Computed values

Formula	Symmetry	System	experiment	Method	Remark	Result
Rh2AgZn3	Cmmm	-	-	r²SCAN	-	bandwidth of hyperbolic dispersion 0.00 eV; absorptive part ε_2 of the interband dielectric function averaged from 800 to 2500 nm 29
Ga4SiO8	C2/m	+1.5% biaxial strain in the (001) plane	-	PET-OMAD-S (machine-learned potential)	-	average volume per atom 10.8 Å3/atom
stannous sulfate	P-1	(001) face, top layer O, then Sn	-	r2SCAN+rVV10	-	E_cleav 21.0 meV Å⁻²; direction-averaged surface stress (tensile positive) 0.2 N/m
RbNbO3	P4mm	-	-	r²SCAN	-	unsigned quadrupole coupling constant (QCC) of Nb 110 MHz; highest pure quadrupole resonance frequency of niobium 18.3 MHz
La3Pt3Ga8	C2/m	-	-	r²SCAN	-	ΔH_f -0.86 eV per atom
Ta2HfC2Si	I4mm	-	-	HSE	-	lowest ω_opt(Γ) (< 0 if imaginary) 83.91 1/cm
Ba2MgAu	R3m	-	-	r2SCAN+rVV10	-	shear modulus G 4.3 GPa; Young's modulus 11.8 GPa; Poisson ratio (ν) 0.38; density 5.01 g/cm3; bulk modulus B 14.6 GPa; universal elastic anisotropy (A_U) 2.2
CuMo2SbO8	C2/c	-	-	r2SCAN + SOC	-	valence-band spin splitting 0.00 meV; coefficient α of the SOC-induced valence-band spin splitting 0.00 eV Å; spin splitting of the conduction band 0.00 meV; linear spin-splitting coefficient of the conduction band 0.00 eV Å
CdOH	C2/m	-	-	r2SCAN+rVV10	-	average volume per atom 13.3 Å3/atom
ScNi5Sb	P4/mmm	-	-	r²SCAN	-	ε_2 at 3 eV excluding the intraband (Drude) term 13; ε_2 at 5 eV excluding the intraband (Drude) term 7.5
MoO2IBr	Cc	-	-	r2SCAN+rVV10	-	Mo–O nearest-neighbor distance 1.71 Å; Mo–Br nearest-neighbor distance 2.48 Å; Mo–I nearest-neighbor distance 2.70 Å
chalcopyrite zinc germanium phosphide	-	(001) biaxial strain, ε = -1%	unstrained ZnGeP2 (I-42d): volume = 20.05 Å³/atom (diffraction)	AM05	-	average volume per atom 19.7 Å3/atom
Ba6SbS4	Cmcm	121Sb Mössbauer spectroscopy	-	r2SCAN+rVV10	-	Sb isomer shift relative to InSb 1.04 mm/s; quadrupole coupling eQV_zz at the Sb site 5.80 mm/s; EFG tensor eigenvalue V_zz for Sb -13.2 ×10²¹ V/m²; electric field gradient asymmetry η at the antimony nucleus 0.43
a-Fe0.6Co0.24P0.16	-	-	-	r²SCAN	a learned potential made the glass	density 7.50 g/cm3
BaMg2CrN4	Pmn21	-	-	r²SCAN	-	theoretical bandgap 1.74 eV
scandium zirconate	P1	n-type carriers	-	HSE06 + SOC	-	peak τ-scaled power factor σS²/τ at 300 K 4.2 ×10¹⁰ W/(m K² s); peak τ-scaled power factor σS²/τ at 600 K 6.0 ×10¹⁰ W/(m K² s); peak τ-scaled power factor σS²/τ at 900 K 7.3 ×10¹⁰ W/(m K² s)
CsZn2BO3Cl2	R32	V_Cs⁰ defect, supercell size: 36 atoms	-	r2SCAN+rVV10	-	M_tot per cell 0.985 Bohr magnetons; largest atomic spin magnetic moment 0.052 Bohr magnetons
Sc2Ir5P2	P4/mmm	-	-	PBEsol + SOC	-	intrinsic resistivity at 300 K 29.0 μΩ-cm
EuAg2SnSe4	I222	-	-	HSE	-	theoretical E_g^dir 0.51 eV
lithium bismuthide	P63/mmc	-	-	GGA-PBEsol	-	average volume per atom 20.5 Å3/atom
C10H10FeN4O10	P-1	-	volume = 10.39 Å³/atom (298 K, diffraction)	r2SCAN+rVV10	-	average volume per atom 9.6 Å3/atom
cubic spinel zinc germanate	-	(100) face	-	r²SCAN	-	E_surf 1.06 J/m²
Hf9Ta2NbO3	P-3m1	ε_[0001] = -2.25%, uniaxial	-	MS0	-	D(E) averaged from about 0.4 eV below to about 0.4 eV above E_F 0.643 states/eV per atom
NbFeSb	F-43m	holes	-	HSE06 + SOC	-	thermopower at 300 K for a doping level of 1e+18 cm⁻³ 657 μV K⁻¹; thermopower at 300 K for a doping level of 1e+19 cm⁻³ 460 μV K⁻¹; thermopower at 300 K for a doping level of 1e+20 cm⁻³ 266 μV K⁻¹; thermopower at 300 K for a doping level of 1e+21 cm⁻³ 101 μV K⁻¹
RuAlSi	P-1	-	-	r²SCAN	-	C_abs/V of a small sphere in water (400–700 nm) 5.4 μm²/μm³; C_abs/V of a small sphere in water (700–1350 nm) 1.7 μm²/μm³
Gd8Lu7GaO24	P-1	-	-	r²SCAN	-	density 9.08 g/cm3; E_compound − E_competing phases 57 meV per atom; cohesive energy per atom 6.97 eV per atom
RuGa3	P42/mnm	n-type carriers	-	r2SCAN + SOC	The undoped crystal's own electrons and holes change the coefficient by 10 μV/K or more up to 10¹⁸ per cm³ at 600 K and up to 10²⁰ at 900 K, and the second set's often at heavier doping and lower temperature too. Those values, of which some even have their sign reversed, hang on the gap, and on giving electrons and holes the same relaxation time. HSE06 gives these bands a gap of 0.80 eV	thermopower at 600 K for a doping level of 1e+18 cm⁻³ -238 μV K⁻¹; thermopower at 600 K for a doping level of 1e+19 cm⁻³ -477 μV K⁻¹; thermopower at 600 K for a doping level of 1e+20 cm⁻³ -297 μV K⁻¹; thermopower at 600 K for a doping level of 1e+21 cm⁻³ -149 μV K⁻¹
Cs2BeI4	P21/m	-	-	DD-RSH-CAM	-	theoretical E_g (DD-RSH-CAM) 6.38 eV
lithium metaborate	P41212	-	LiBO2 (P21/c): optical gap = 7.56 eV (vacuum-UV transmission cutoff)	r²SCAN	-	theoretical E_g^dir 8.44 eV
Ag2CuSb	P4/mmm	-	-	r²SCAN	-	perceptual lightness L* 78; CIELAB a* -2; CIELAB b* -5; C*_ab 5
gallium phosphide	-	H_i-Te_P pair	-	HSE	-	total spin moment for q = 0 0 Bohr magnetons
Ba2CaAuO6	Fm-3m	-	-	r²SCAN	-	μ_0M_s 0.078 T; Fermi-level spin polarization -100 %